Simulation summary

GeTe2 (I-42d, no. 122) | r²SCAN | Frohlich coupling (hole) 0.59 | Frohlich coupling (electron) 0.60
Ag3HgSe2 (R32, no. 155) | LDA | formation energy 0.04 eV/atom
SrLa2ZrO6 (R3, no. 146), at a temperature of 300 K | r²SCAN | median free path (heat carriers) 72 nm | median speed (heat carriers) 2.9 km/s | median lifetime (heat carriers) 21 ps
Y3Si (Pnma, no. 62) | r²SCAN | lattice constant a 7.722 Å | lattice constant b 9.196 Å | lattice constant c 6.318 Å
4H-CdBr2 (0001) [4H polytype]/hexagonal CdS (10-10) interface | r2SCAN+rVV10 | work of separation 0.253 J/m² | shortest distance across 3.27 Å | interface dipole -0.584 eV
InO(OH) (Pmn2_1, no. 31), electrons in the conduction band | r2SCAN+SOC | Seebeck coefficient at 300 K (doping 1e+18 per cm³) -323 μV/K | Seebeck coefficient at 300 K (doping 1e+19 per cm³) -143 μV/K | Seebeck coefficient at 300 K (doping 1e+20 per cm³) -38 μV/K
Ca2SnO4 (Imma) | PBE0 | calculated band gap 4.46 eV [observed: Ca2SnO4 (Pbam): band gap 5.05 eV]
Cu3NbTe2Se2 (Cmm2, no. 35) | r2SCAN+rVV10 and r2SCAN | elastic constant (C44) 23.3 GPa | elastic constant (C55) 21.8 GPa | elastic constant (C66) 29.0 GPa
fluorite-type BaCl2 | HSE06 | electronic permittivity 2.76 | refractive index 1.66 | birefringence 0.000 | reflectance below the gap 0.062 | electronic polarisability 8.54 Å³ per formula unit [observed: BaCl2 (monoclinic): refractive index 1.736 (at 589 nm)]
La3CoGaS7 (P6_3, no. 173), at a temperature of 300 K | r²SCAN | frequency below which heat is carried in 100 nm grains (50%) 38 cm-1 | frequency below which heat is carried in 100 nm grains (90%) 104 cm-1
KCaF3 (Pnma, no. 62), S incorporated on the F sublattice, 8d site (0.21, 0.54, 0.71), growth conditions most favorable to the defect | r2SCAN with HSE06 band edges (remark: further charges may be stable) | formation energy with Fermi level at valence band top (charge +3) -5.94 eV | formation energy with Fermi level at valence band top (charge +2) -3.58 eV | formation energy with Fermi level at valence band top (charge 0) 2.59 eV | formation energy with Fermi level at valence band top (charge -1) 7.55 eV
ZnSe (R3m, no. 160), (11-20) slab, d_slab = 4.0 Å | HSE06 | calculated smallest direct gap 3.718 eV [observed: bulk ZnSe (cubic, F-43m): band gap 2.6 eV]
RbKRuF6 (P312) | r²SCAN | field gradient Vzz (F) 13.8 ×10²¹ V/m² | field gradient's asymmetry (F) 0.33
AgSbS2 (Pnma, no. 62) | r2SCAN+D3(BJ) | calculated smallest direct gap 1.571 eV [observed: AgSbS2 (miargyrite, monoclinic, Cc): band gap 1.72 eV (powder, diffuse reflectance spectroscopy)]
NiIrF6 (P-31c, no. 163) | r2SCAN+U | hole mass (in the ab plane) 12 m_e | hole mass (along c) 6.0 m_e
BaCa4Si3 (P4/mmm) | r²SCAN | mean Bader basin volume (Ba) 32.1 Å³ | mean Bader basin volume (Ca) 16.7 Å³ | mean Bader basin volume (Si) 47.5 Å³
fcc Cu (100)/tetragonal TaAs (001) interface, lattice match 2 | r2SCAN+rVV10 | shortest distance across 2.71 Å | contact potential 0.445 eV
AgRuO4 (P-1) | r²SCAN | Neel temperature 199 K | mean field temperature 293 K | Curie Weiss temperature -220 K | magnon bandwidth 147 meV | fastest magnon speed 81 km/s | slowest magnon speed 21 km/s
CaPd4Zn2Al (R-3m) | r²SCAN | states at the Fermi level 0.42 per eV per atom
Rh2AuIn2 (P4/mbm, no. 127) | r²SCAN | mean Bader charge (Rh) -0.56 e | mean Bader charge (Au) -0.37 e | mean Bader charge (In) 0.75 e
LiVO(PO4) (Pnma, no. 62) | r2SCAN+U and HSE06 | electronic permittivity 3.39 | ionic permittivity 6.12 | refractive index 1.84 | birefringence 0.160 | reflectance below the gap 0.088 | electronic polarisability 8.87 Å³ per formula unit
InSbS (C2/m), interstitial H, in the growth that favours it most | r2SCAN+rVV10 with HSE06 band edges | formation energy with Fermi level at valence band top (charge +1) 1.11 eV | formation energy with Fermi level at valence band top (charge 0) 2.14 eV | formation energy with Fermi level at valence band top (charge -1) 2.71 eV
L21 Ru2MnGa, neutral Mn vacancy defect, under manganese-rich conditions | r²SCAN | unrelaxed formation energy 3.61 eV | change of net moment 1.1 μB
Tl5I4Cl (I4) | r2SCAN+rVV10 | mean Bader basin volume (Tl) 33.6 Å³ | mean Bader basin volume (I) 49.0 Å³ | mean Bader basin volume (Cl) 33.7 Å³
CuSc5Se8 (F-43m, no. 216) | HSE06 | calculated least direct gap 1.86 eV | calculated band gap with spin-orbit coupling 1.81 eV
Zr2MoAl3 (R-3m, no. 166) | r²SCAN | site moments (Zr) 0.12 μB | site moments (Mo) -0.04 μB
Cr3Al4 (I4/mmm) | PBEsol+SOC | density of states within about 0.4 eV of the Fermi level 0.548 states/eV per atom | largest spin moment on one atom 1.951 μB | largest orbital moment on one atom, in size 0.006 μB
La2Cu4Ga3Sn (P-4m2, no. 115) | r²SCAN | electrons per atom (filled shells, Sn 5p) 2.9 | band centre from the Fermi level (filled shells, Sn 5p) -3.11 eV
BaCa(CO3)2 (C2/c) | r²SCAN | field gradient Vzz (Ba) 1.24 ×10²¹ V/m² | field gradient's asymmetry (Ba) 0.91 | quadrupole coupling size (Ba) 7.05 MHz | highest NQR line (Ba) 3.98 MHz | field gradient Vzz (Ca) -2.13 ×10²¹ V/m² | field gradient's asymmetry (Ca) 0.29
Sc5GaTe4 (R-3m, no. 166) | r2SCAN+rVV10 | volume 24.5 Å³/atom
H-LaBO3, Zr incorporated on the La sublattice | r2SCAN with HSE06 band edges (remark: further charges may be stable) | unpaired electrons (charge +1) 0.00 | unpaired electrons (charge 0) 1 | unpaired electrons (charge -1) 2 | unpaired electrons (charge -3) 0.00
SrGa2As2 (P2/m, no. 10), electrons in the conduction band | HSE06+SOC | highest power factor over relaxation time (with a coefficient of at least 100 microvolt per K, 300 K) 1.8 ×10¹⁰ W/(m K² s)